Simulation summary

We ran HSE on trigonal Cl6 Ir1 Li1 Rb2 (space group P$\bar{3}$m1) and found that its calculated min. direct gap is 3.48 eV, its calculated band gap including spin-orbit coupling is 3.36 eV and its calculated minimum direct band gap with spin-orbit coupling is 3.36 eV.
When trigonal As2 O6 Sr1 (space group P$\bar{3}$1m) is calculated with GW (G0W0@r2SCAN), the calculated min. direct gap is 6.86 eV, the QP weight at the VBM is 0.79, the quasiparticle residue at the bottom of the conduction band is 0.84, the calculated band gap including spin-orbit coupling is 6.56 eV and the calculated minimum direct band gap with spin-orbit coupling is 6.85 eV.
When KCuPu2Cl8 (space group P-1) is calculated with HSE, the calculated min. direct gap is 2.76 eV.
We ran r2SCAN+rVV10 on triclinic P12 S42 Sn6 (space group P1) and found that its calculated min. direct gap is 1.44 eV.
We ran r2SCAN+rVV10 on C19H16ClRh (space group C2) and found that its calculated min. direct gap is 2.12 eV.
When Li4CuAuSb2 (space group P-4m2) is calculated with HSE, the calculated min. direct gap is 0.61 eV, the calculated band gap including spin-orbit coupling is 0.13 eV and the calculated minimum direct band gap with spin-orbit coupling is 0.44 eV.
We ran r2SCAN+rVV10 on tetragonal Bi2 Ca1 Cs2 Mg1 (space group P$\bar{4}$m2) and found that its calculated min. direct gap is 1.19 eV and its calculated band gap including spin-orbit coupling is 0.64 eV.
We ran r2SCAN+U+rVV10 on triclinic H13 Mn3 O17 P7 (space group P1) and found that its calculated min. direct gap is 4.69 eV.
As measured, BiTaO4 (P-1) has a band gap of 2.77 eV (powder, UV-visible diffuse reflectance). When orthorhombic bismuth tantalate is calculated with HSEsol, the calculated min. direct gap is 4.53 eV.
We ran HSE on orthorhombic In1 K3 P2 (space group Ibam) and found that its calculated min. direct gap is 1.66 eV.
When ZnS (P63mc) is measured, the band gap is 3.91 eV (2H, 2 K, gap at Gamma) and the density is 4.09 g/cm³ (wurtzite 2H, X-ray density). When wurtzite ZnS (space group P63mc) is calculated with HSEsol, the calculated min. direct gap is 3.37 eV, the density ρ is 4.19 g/cm3 and the signed distance to the hull of all other phases (positive above) is -572 meV/atom.
We ran r2SCAN+rVV10 on orthorhombic Ag1 Br5 Hg1 Rb2 (space group Cmc2$_1$) and found that its calculated min. direct gap is 1.43 eV and its calculated band gap including spin-orbit coupling is 1.41 eV.
We ran r2SCAN+U on Li2ZnMnCl6 (space group R3) and found that its calculated min. direct gap is 4.18 eV.
When MgZn2F6 (space group P42/mnm) is calculated with HSE, the calculated min. direct gap is 7.36 eV and the calculated band gap including spin-orbit coupling is 6.96 eV.
We ran HSE on monoclinic Mo1 O5 Sr2 (space group C2/m) and found that its calculated min. direct gap is 3.71 eV and its calculated band gap including spin-orbit coupling is 3.71 eV.
We ran HSE on trigonal Ba3 Ir1 O9 Tb2 (space group P$\bar{3}$m1) (remark: 4f levels left out) and found that its calculated min. direct gap is 1.96 eV.
We ran HSE on trigonal Mg1 S14 Sn2 Y6 (space group P3) and found that its calculated min. direct gap is 2.85 eV, its calculated band gap including spin-orbit coupling is 2.83 eV and its calculated minimum direct band gap with spin-orbit coupling is 2.83 eV.
When monoclinic Ba1 Pa1 Rb2 Se4 (space group P2/m) is calculated with HSE, the calculated min. direct gap is 2.32 eV.
When monoclinic Br11 In1 Pb5 (space group C2/m) is calculated with r2SCAN+rVV10, the calculated min. direct gap is 2.45 eV and the calculated band gap including spin-orbit coupling is 2.09 eV.
When monoclinic Se6 Sr2 Tl3 U1 (space group C2/m) is calculated with HSE, the calculated min. direct gap is 1.85 eV.
We ran r2SCAN+U on orthorhombic Cu4 La1 O8 Sr3 (space group Pmc2$_1$) and found that its calculated min. direct gap is 1.17 eV.
We ran r²SCAN on rhombohedral Eu1 O4 Pa1 (space group R$\bar{3}$m) and found that its calculated min. direct gap is 0.71 eV and its calculated band gap including spin-orbit coupling is 0.58 eV.
We ran HSE on tetragonal Cu2 Li2 N2 Sr1 (space group I4$_1$/amd) and found that its calculated min. direct gap is 1.12 eV, its calculated band gap including spin-orbit coupling is 0.90 eV and its calculated minimum direct band gap with spin-orbit coupling is 1.11 eV.
When cubic F7 Li4 Rh1 (space group F$\bar{4}$3m) is calculated with HSE, the calculated min. direct gap is 4.30 eV, the calculated band gap including spin-orbit coupling is 4.19 eV and the calculated minimum direct band gap with spin-orbit coupling is 4.19 eV.
When tetragonal Ag1 Gd5 S8 (space group I$\bar{4}$) is calculated with HSE, the calculated min. direct gap is 2.74 eV.
When KNaIn2Cl8 (space group I-4) is calculated with r2SCAN+rVV10, the calculated min. direct gap is 3.94 eV.
We ran HSE on rhombohedral Ag3 Rb3 Sb2 (space group R$\bar{3}$m) and found that its calculated min. direct gap is 1.91 eV.
We ran HSE on triclinic F8 Ir1 Li2 Sr1 (space group P$\bar{1}$) and found that its calculated min. direct gap is 2.53 eV.
In experiments on In2Ge2O7 (C2/m), the band gap is 4.43 eV. We ran HSE on cubic indium germanate and found that its calculated min. direct gap is 3.12 eV and its calculated band gap including spin-orbit coupling is 3.09 eV.
We ran HSE on Cs3Na3PbBr8 (space group R-3m) and found that its calculated min. direct gap is 4.79 eV, its calculated band gap including spin-orbit coupling is 3.92 eV and its calculated minimum direct band gap with spin-orbit coupling is 4.17 eV.
When trigonal CaBr$_2$·6H$_2$O (space group P321) is calculated with GW (G0W0@r2SCAN), the calculated min. direct gap is 7.13 eV, the QP weight at the VBM is 0.82, the quasiparticle residue at the bottom of the conduction band is 0.87, the calculated band gap including spin-orbit coupling is 7.10 eV and the calculated minimum direct band gap with spin-orbit coupling is 7.10 eV.
When trigonal F6 Ni1 Rh1 (space group P312) is calculated with r2SCAN+U, the calculated min. direct gap is 0.35 eV.